{"compound": "Cd2RhF8", "space_group": "C2/m", "method": "hybrid DFT (HSE06)", "calculated bandgap energy [eV]": 2.27}
{"compound": "VCoAs", "space_group": "#11", "method": "DFT (r2SCAN)", "calculated bandgap energy [eV]": 0.00}
{"compound": "RuRh4Pd2", "space_group": "R-3m", "method": "DFT (PBEsol)", "calculated bandgap energy [eV]": 0.00}
{"compound": "Sr4Ti5Si4O22", "space_group": "#12", "method": "GW (G₀W₀@r²SCAN)", "calculated bandgap energy [eV]": 4.50}
{"compound": "ScZn3AlO6", "space_group": "#160", "system": "under 4.5 GPa", "method": "SCAN", "calculated bandgap energy [eV]": 2.60}
{"compound": "Ca3CeNp2P6", "space_group": "C2/m", "method": "hybrid DFT (HSE06)", "calculated bandgap energy [eV]": 1.01}
{"compound": "AgGaOS", "space_group": "P21/c", "system": "(001) surface, 5.8 Å film", "method": "hybrid DFT (HSE06)", "calculated bandgap energy [eV]": 3.06}
{"compound": "Te2Se", "space_group": "Pnnm", "method": "hybrid DFT (HSE06)", "calculated bandgap energy [eV]": 0.55}
{"compound": "MgAg2SiS4", "space_group": "#121", "system": "under 1 GPa", "method": "hybrid DFT (HSE06)", "calculated bandgap energy [eV]": 2.72}
{"compound": "chalcopyrite ZnSnN2", "space_group": "I-42d", "method": "hybrid DFT (HSE06)", "calculated bandgap energy [eV]": 1.18}
{"compound": "wurtzite ZnSe", "space_group": "#186", "experimental value": "band gap 2.8 eV (wurtzite, 0 K, direct)", "method": "evGW0@r²SCAN", "calculated bandgap energy [eV]": 2.83}
{"compound": "RbIBr2", "space_group": "#166", "system": "under uniaxial strain of +2.4% in the [0001] direction, other dimensions fixed", "method": "r²SCANh+SOC", "calculated bandgap energy [eV]": 2.68}
{"compound": "TiMo2Te6", "space_group": "#12", "method": "hybrid DFT (HSE06)", "calculated bandgap energy [eV]": 0.00}
{"compound": "CsLiCdSe2", "space_group": "#119", "method": "DD-r²SCANH", "calculated bandgap energy [eV]": 3.41}
{"compound": "Ag4IBrCl2", "space_group": "#82", "method": "hybrid DFT (HSE06)", "calculated bandgap energy [eV]": 2.49}
{"compound": "LiNbO3-type MgTiO3", "space_group": "#161", "system": "+1% isotropic strain within the (0001) plane", "experimental value": "unstrained MgTiO3 (R-3): band gap 3.7 eV (298 K)", "method": "hybrid DFT (HSE06)", "calculated bandgap energy [eV]": 5.16}
{"compound": "Na4Ho3TmSe8", "space_group": "#166", "method": "r²SCAN+rVV10", "remark": "4f levels left out", "calculated bandgap energy [eV]": 2.20}
{"compound": "SrMnSn3", "space_group": "#221", "method": "DFT-LDA", "remark": "not the ground state", "calculated bandgap energy [eV]": 0.00}
{"compound": "TlNaCdO2", "space_group": "C2/m", "method": "B3LYP", "calculated bandgap energy [eV]": 2.19}
{"compound": "Sr8Pd2Au", "space_group": "#12", "method": "DFT (r2SCAN)", "calculated bandgap energy [eV]": 0.00}
{"compound": "SrYAuS3", "space_group": "#63", "method": "hybrid DFT (HSE06)", "calculated bandgap energy [eV]": 2.46}
{"compound": "FrLuS2", "space_group": "P63/mmc", "method": "r²SCAN+SOC", "calculated bandgap energy [eV]": 2.37}
{"compound": "wurtzite ZnTe", "space_group": "P63mc", "experimental value": "ZnTe (P63mc): band gap 2.3 eV (nanostructure, micro-photoluminescence of single nanowires at room temperature)", "method": "r²SCANh", "calculated bandgap energy [eV]": 2.53}
{"compound": "CaI2", "space_group": "Pnma", "experimental value": "CaI2 (P-3m1): band gap 6.0 eV", "method": "DFT (PBEsol)", "calculated bandgap energy [eV]": 3.48}
{"compound": "Sr2Rh2Pt", "space_group": "#71", "method": "DFT-LDA", "calculated bandgap energy [eV]": 0.00}
{"compound": "Ca2Pd4Sb3As", "space_group": "#115", "method": "hybrid DFT (HSE06)", "calculated bandgap energy [eV]": 0.00}
{"compound": "Li3Sr3La5O12", "space_group": "#6", "method": "hybrid DFT (HSE06)", "calculated bandgap energy [eV]": 4.29}
{"compound": "Sn5SiP6", "space_group": "#8", "method": "hybrid DFT (HSE06)", "calculated bandgap energy [eV]": 0.47}
{"compound": "In2Se2S", "space_group": "I41md", "method": "GW (G₀W₀@r²SCAN)", "calculated bandgap energy [eV]": 2.86}
{"compound": "BaInAlF6", "space_group": "#156", "method": "hybrid DFT (HSE06)", "calculated bandgap energy [eV]": 5.10}
{"compound": "TiPd2", "space_group": "#139", "system": "under 15 GPa", "method": "DFT (r2SCAN)", "calculated bandgap energy [eV]": 0.00}
{"compound": "CrTiSnO6", "space_group": "#102", "method": "hybrid DFT (HSE06)", "calculated bandgap energy [eV]": 1.89}